First-principles data

We ran r2SCAN on Ga₂AlAg₃S₆ in P31c, trigonal and found that its volume is 18.7 Å³/atom.

When an oxygen monovacancy in o-P₂O₅ (16b position, fractional coordinates 0.08, 0.31, 0.02, optimal growth conditions for forming the defect) is calculated with r2SCAN with HSE06 band edges (remark: further charges may be stable), the formation energy with Fermi level at valence band top (charge +2) is -4.23 eV, the formation energy with Fermi level at valence band top (charge +1) is -1.80 eV and the formation energy with Fermi level at valence band top (charge 0) is 0.33 eV.

We ran r2SCAN shifted to the HSE06 gap on V₃SiS₆ in P6₃/mcm, hexagonal and found that its refractive index at 589 nm (across c) is 4.42 and its refractive index at 589 nm (along c) is 3.08.

When an oxygen monovacancy in Ca₂Se₃O₈ in P1̄, triclinic (crystallographic site 2i, (x, y, z) = (0.25, 0.07, 0.96)) is calculated with r2SCAN with HSE06 band edges (remark: further charges may be stable), the transition level above valence band (+2/+1) is 1.32 eV, the transition level below conduction band (+2/+1) is 3.61 eV, the transition level above valence band (+1/0) is 2.07 eV and the transition level below conduction band (+1/0) is 2.86 eV.

When SrMnB₂O₆ in R3̄, rhombohedral is calculated with r2SCAN+U, the energy above hull is 18 meV/atom and the density is 3.97 g/cm³.

We ran G0W0 with spin-orbit coupling on wurtzite GaP in P6₃mc, hexagonal and found that its calculated band gap is 2.31 eV. Experiment gives GaP (P63mc) a band gap of 2.19 eV (nanostructure, film, 10 K, photoluminescence excitation).

We ran r2SCAN on CoBe12 in I4/mmm and found that its resistivity times mean free path along worst axis is 20.7 ×10⁻¹⁶ Ω m².

We ran r2SCAN+rVV10 with HSE06 band edges on ZrS₃(001) deposited on cubic ZrO₂(110) and found that its valence offset (film less substrate) is -0.60 eV and its conduction offset (film less substrate) is -3.63 eV.

When In₃Pd₆Mg in P2₁/m, monoclinic is calculated with r2SCAN, the electrons per atom (filled shells, Pd 4d) is 9.4, the band centre from the Fermi level (filled shells, Pd 4d) is -3.03 eV, the electrons per atom (filled shells, In 5s) is 1.1, the band centre from the Fermi level (filled shells, In 5s) is -6.49 eV, the electrons per atom (filled shells, In 5p) is 2.1 and the band centre from the Fermi level (filled shells, In 5p) is -3.76 eV.

We ran r2SCAN on Ir₃RhK₄Se₈ in R3̄m, rhombohedral and found that its nearest neighbours (Ir–Se) is 2.53 Å, its nearest neighbours (Rh–Se) is 2.54 Å and its nearest neighbours (K–Se) is 3.23 Å.

When Mn₁₁FeP₁₂O₄₈ in Pm, monoclinic is calculated with r2SCAN+U, the net magnetic moment is 0.01 μB/atom.

We ran r2SCAN+U on K3Ni2SbO6 in C2/m and found that its formation energy is -1.61 eV/atom.

We ran r2SCAN on Zr₃CTe₃ in P2₁/m, monoclinic and found that its unscreened plasma energy of free electrons is 2.04 eV, its least unscreened plasma energy over polarisations is 0.55 eV, its lowest plasmon is 17.90 eV, its sunlight absorbed by an opaque piece is 56 %, its daylight through a 10 nm film is 35 % and its width of hyperbolic range is 0.00 eV.

We ran LDA (VWN) on CoTi₂ in I4/mmm, tetragonal (ε_[110] = +2.4%, uniaxial) and found that its density of states within about 0.2 eV of the Fermi level is 0.976 states/eV per atom, its mean Fermi velocity is 2.578 10⁵ m/s and its largest spin moment on one atom is 0.000 μB.

We ran r2SCAN+D4 on Mn2SiO4 in Pnma and found that its elastic constant C33 is 258 GPa, its elastic constant C44 is 50.6 GPa and its elastic constant C66 is 41.4 GPa.

When AuK₂P in Cmcm, orthorhombic is calculated with r2SCAN with spin–orbit coupling (remark: The undoped crystal's own electrons and holes change the coefficient by 10 μV/K or more up to 10¹⁹ per cm³ at 900 K, and the second set's often at heavier doping and lower temperature too. Those values hang on the gap, and on giving electrons and holes the same relaxation time. r2SCAN usually makes a gap too narrow. HSE06 gives these bands a gap of 1.41 eV), the undoped Seebeck coefficient (600 K) is -743 μV/K and the undoped Seebeck coefficient (900 K) is -523 μV/K.

When Cu₂RbI₃ in Cmcm, orthorhombic is calculated with r2SCAN, the bulk modulus is 14 GPa.

We ran r2SCAN with HSE06 band edges on copper-site magnesium in Cu₂AgPSe₄ in I4̄2m, tetragonal (remark: further charges may be stable) and found that its transition level above valence band (+1/0) is 1.24 eV and its transition level below conduction band (+1/0) is 0.01 eV.

When Zn₁₃Sr in Fm3̄c, cubic is calculated with r2SCAN, the interband ε2 (3 eV) is 20 and the interband ε2 (5 eV) is 3.4.

When C₁₇H₂₀O in Cc, monoclinic is calculated with HSE06, the calculated least direct gap is 4.56 eV and the calculated band gap with spin-orbit coupling is 4.51 eV.

We ran r2SCAN+rVV10 on Fm-3m Ir(111) on Fm-3m ZrO2(111) (remark: this method failed a lab check: work of separation) and found that its work of separation is 1.48 J/m².

When amorphous Ta58La42 oxide is calculated with r2SCAN (remark: a learned potential made the glass), the static dielectric constant is 20.080.

We ran r2SCAN on Ni₄ErAs₂ in P4₂/mnm, tetragonal and found that its interband ε2 (3 eV) is 9.7 and its interband ε2 (5 eV) is 8.5.

We ran r2SCAN on CdPdPt2O6 in Cmmm and found that its calculated band gap is 0.77 eV.